Computed values

Lu₂Y (#166) / PET-MAD-S 1.6 (machine-learned potential) / elastic constant C44: 15.71 GPa / Poisson's ratio (Hill average): 0.326 / longitudinal speed of sound in a polycrystal: 2.779 km/s / transverse speed of sound in a polycrystal: 1.414 km/s / elastic Debye temperature: 151.9 K
AlB2-type B₂Y / PET-OMAD-S (machine-learned potential) / elastic constant C44: 153.9 GPa / Poisson's ratio (Hill average): 0.152 / longitudinal speed of sound in a polycrystal: 8.107 km/s / transverse speed of sound in a polycrystal: 5.194 km/s / elastic Debye temperature: 745.6 K
BInPSb (#156) / PET-MAD-S 1.6 (machine-learned potential) / elastic constant C44: 28.21 GPa / Poisson's ratio (Hill average): 0.267 / Vickers hardness (empirical estimate): 6.361 GPa / longitudinal speed of sound in a polycrystal: 4.994 km/s / transverse speed of sound in a polycrystal: 2.815 km/s / elastic Debye temperature: 334.1 K
LiPSr (#194) / PET-OMAD-S (machine-learned potential) / elastic constant C44: 37.95 GPa / Poisson's ratio (Hill average): 0.188 / longitudinal speed of sound in a polycrystal: 5.328 km/s / transverse speed of sound in a polycrystal: 3.304 km/s / elastic Debye temperature: 389.9 K
O₁₂Sc₄Ti₂Zr (#148) / SevenNet-0+D3(BJ) (machine-learned potential) / elastic constant C44: 106.4 GPa / highest zone-centre vibration of the computed cell: 752.6 cm⁻¹ / energy of mixing from Sc4Ti3O12 and Sc4Zr3O12 in the R-3 structure: -5.217 meV/atom
ordered W₀.₅Mo₂.₅Pt (#115) / PET-OMat-S (machine-learned potential) / elastic constant C44: 54.73 GPa / Poisson's ratio (Hill average): 0.362 / longitudinal speed of sound in a polycrystal: 5.046 km/s / transverse speed of sound in a polycrystal: 2.345 km/s / elastic Debye temperature: 313.9 K
BaHI (#129) / PET-OMAD-S (machine-learned potential) / elastic constant C44: 18.87 GPa / Poisson's ratio (Hill average): 0.244 / longitudinal speed of sound in a polycrystal: 2.977 km/s / transverse speed of sound in a polycrystal: 1.732 km/s / elastic Debye temperature: 189.4 K
rock-salt CNb / PBEsol / elastic constant C44: 181.7 GPa / Poisson's ratio (Hill average): 0.219 / longitudinal speed of sound in a polycrystal: 8.836 km/s / transverse speed of sound in a polycrystal: 5.299 km/s / elastic Debye temperature: 784.8 K; vs experiment: C44 150 GPa (rock salt, single crystal), Poisson's ratio 0.21 (fcc), Debye temperature 761 K (calorimetric, per gram-atom basis, average or preferred value, low-temperature heat capacity)
AgCuIrRu (#99) / PET-OMat-S (machine-learned potential) / elastic constant C44: 85.95 GPa / Poisson's ratio (Hill average): 0.290 / longitudinal speed of sound in a polycrystal: 4.633 km/s / transverse speed of sound in a polycrystal: 2.518 km/s / elastic Debye temperature: 342.5 K
CMoTi (#156) / r2SCAN (remark: doubtful: the cell is unstable against strain in DFT) / elastic constant C44: 39.88 GPa / Poisson's ratio (Hill average): 0.368 / longitudinal speed of sound in a polycrystal: 6.824 km/s / transverse speed of sound in a polycrystal: 3.114 km/s / elastic Debye temperature: 449.7 K
HfSnTe₄ (#82) / PET-OMAD-S (machine-learned potential) / elastic constant C44: 11.03 GPa / Poisson's ratio (Hill average): 0.228 / longitudinal speed of sound in a polycrystal: 2.056 km/s / transverse speed of sound in a polycrystal: 1.221 km/s / elastic Debye temperature: 122.2 K
bcc Na, external pressure of 6 GPa / LDA / elastic constant C44: 12.43 GPa / Poisson's ratio (Hill average): 0.405; vs experiment: Na (Im-3m) at ambient pressure: C44 4.19 GPa (single crystal, 299 K, low reliability), Poisson's ratio 0.315
CaAl2Ga2 (P-3m1) / PET-OMAD-S (machine-learned potential) / elastic constant C44: 34.05 GPa / Poisson's ratio (Hill average): 0.340 / longitudinal speed of sound in a polycrystal: 4.431 km/s / transverse speed of sound in a polycrystal: 2.180 km/s / elastic Debye temperature: 261.1 K
AsNb₂Si (#194) / PET-OMAD-S (machine-learned potential) / elastic constant C44: 135.2 GPa / Poisson's ratio (Hill average): 0.292 / longitudinal speed of sound in a polycrystal: 5.933 km/s / transverse speed of sound in a polycrystal: 3.218 km/s / elastic Debye temperature: 414.2 K
ordered ZnS₀.₅Te₀.₅ (#156) / PET-OMAD-S (machine-learned potential) / elastic constant C44: 19.78 GPa / Poisson's ratio (Hill average): 0.307 / longitudinal speed of sound in a polycrystal: 4.272 km/s / transverse speed of sound in a polycrystal: 2.255 km/s / elastic Debye temperature: 262.0 K
ordered Hg₀.₅Cd₀.₅S (#156) / Stillinger-Weber (force field) / elastic constant C44: 29.37 GPa / Poisson's ratio (Hill average): 0.286 / longitudinal speed of sound in a polycrystal: 4.149 km/s / transverse speed of sound in a polycrystal: 2.273 km/s / elastic Debye temperature: 258.1 K
ordered LiZn₀.₅Cd₀.₅P (#115) / PET-OMat-S (machine-learned potential) / elastic constant C44: 44.97 GPa
α-Bi₂Mg₃ / PBEsol / elastic constant C44: 15.18 GPa / Poisson's ratio (Hill average): 0.327 / longitudinal speed of sound in a polycrystal: 3.212 km/s / transverse speed of sound in a polycrystal: 1.630 km/s / elastic Debye temperature: 180.2 K; vs experiment: longitudinal speed of sound 3.12 km/s (polycrystal, resonant ultrasound spectroscopy), transverse speed of sound 1.522 km/s (polycrystal, resonant ultrasound spectroscopy), Debye temperature 175 K (single crystal, calorimetric, T^3 term of low-temperature heat capacity)
GaLi₂Pt (#216) / PBEsol / elastic constant C44: 66.94 GPa / Poisson's ratio (Hill average): 0.326
wurtzite BP, external pressure of 16 GPa / PET-OMAD-S (machine-learned potential) / elastic constant C44: 123.1 GPa / Poisson's ratio (Hill average): 0.229 / longitudinal speed of sound in a polycrystal: 11.31 km/s / transverse speed of sound in a polycrystal: 6.704 km/s / elastic Debye temperature: 1005 K; vs experiment: BP (F-43m) at ambient pressure: Poisson's ratio 0.19, Debye temperature 985 K
W (Im-3m) / PBEsol / elastic constant C44: 152.2 GPa / Poisson's ratio (Hill average): 0.293 / longitudinal speed of sound in a polycrystal: 5.256 km/s / transverse speed of sound in a polycrystal: 2.845 km/s / elastic Debye temperature: 377.5 K; vs experiment: C44 160.7 GPa (single crystal, 300 K, adiabatic), Poisson's ratio 0.28 (polycrystal, 295 K), longitudinal speed of sound 5221 m/s (293 K, annealed), transverse speed of sound 2.89 km/s (polycrystal, 295 K), Debye temperature 310 K (bcc, 298 K)
WCo2Ag (P4/mmm) / MACE-MPA-0 (machine-learned potential) / elastic constant C44: 116.7 GPa / Poisson's ratio (Hill average): 0.341 / longitudinal speed of sound in a polycrystal: 4.922 km/s / transverse speed of sound in a polycrystal: 2.417 km/s / elastic Debye temperature: 340.4 K
AgAlCu (#216) / LDA / elastic constant C44: 9.03 GPa / Poisson's ratio (Hill average): 0.455 / longitudinal speed of sound in a polycrystal: 4.257 km/s / transverse speed of sound in a polycrystal: 1.227 km/s / elastic Debye temperature: 165.3 K
N₃TiZr₂ (#139) / PET-OMAD-S (machine-learned potential) / elastic constant C44: 106.2 GPa / Poisson's ratio (Hill average): 0.257 / longitudinal speed of sound in a polycrystal: 7.867 km/s / transverse speed of sound in a polycrystal: 4.499 km/s / elastic Debye temperature: 668.0 K
scheelite SrWO4 (I41/a) / PBEsol / elastic constant C44: 31.02 GPa / highest zone-centre vibration of the computed cell: 912.0 cm⁻¹ / Poisson's ratio (Hill average): 0.306 / longitudinal speed of sound in a polycrystal: 4.221 km/s / transverse speed of sound in a polycrystal: 2.230 km/s / elastic Debye temperature: 304.5 K
C₂GeW (#115) / MACE-MPA-0 (machine-learned potential) / elastic constant C44: 77.74 GPa / Poisson's ratio (Hill average): 0.357 / longitudinal speed of sound in a polycrystal: 5.585 km/s / transverse speed of sound in a polycrystal: 2.636 km/s / elastic Debye temperature: 381.3 K
BInNSb (#160) / MACE-MPA-0 (machine-learned potential) / elastic constant C44: 17.44 GPa / Poisson's ratio (Hill average): 0.340 / longitudinal speed of sound in a polycrystal: 3.891 km/s / transverse speed of sound in a polycrystal: 1.917 km/s / elastic Debye temperature: 244.2 K
half-Heusler HfNiSi / LDA / elastic constant C44: 97.84 GPa / Poisson's ratio (Hill average): 0.266 / longitudinal speed of sound in a polycrystal: 5.678 km/s / transverse speed of sound in a polycrystal: 3.208 km/s / elastic Debye temperature: 428.1 K
β′-AlNi₂Ti / PBEsol / elastic constant C44: 105.2 GPa / Poisson's ratio (Hill average): 0.324 / longitudinal speed of sound in a polycrystal: 6.533 km/s / transverse speed of sound in a polycrystal: 3.334 km/s / elastic Debye temperature: 480.9 K; vs experiment: Debye temperature 411 K (calorimetric, low-temperature specific heat)
LiMgPdSn (#216) / PBEsol / elastic constant C44: 69.79 GPa / Poisson's ratio (Hill average): 0.286 / longitudinal speed of sound in a polycrystal: 4.655 km/s / transverse speed of sound in a polycrystal: 2.548 km/s / elastic Debye temperature: 331.6 K
Co₆Ge₅SiTi (#183) / SevenNet-l3i5 (machine-learned potential) / elastic constant C44: 59.78 GPa / Poisson's ratio (Hill average): 0.325 / longitudinal speed of sound in a polycrystal: 5.831 km/s / transverse speed of sound in a polycrystal: 2.967 km/s / elastic Debye temperature: 423.2 K
ordered Ta₀.₅Nb₀.₅C (#123) / PET-OMAD-S (machine-learned potential) / elastic constant C44: 100.3 GPa / Poisson's ratio (Hill average): 0.289 / longitudinal speed of sound in a polycrystal: 6.525 km/s / transverse speed of sound in a polycrystal: 3.556 km/s / elastic Debye temperature: 531.3 K